The first ionisation energy of the Cr atom is 6.77 eV. The first ionisation energy of Gd is 6.15 eV.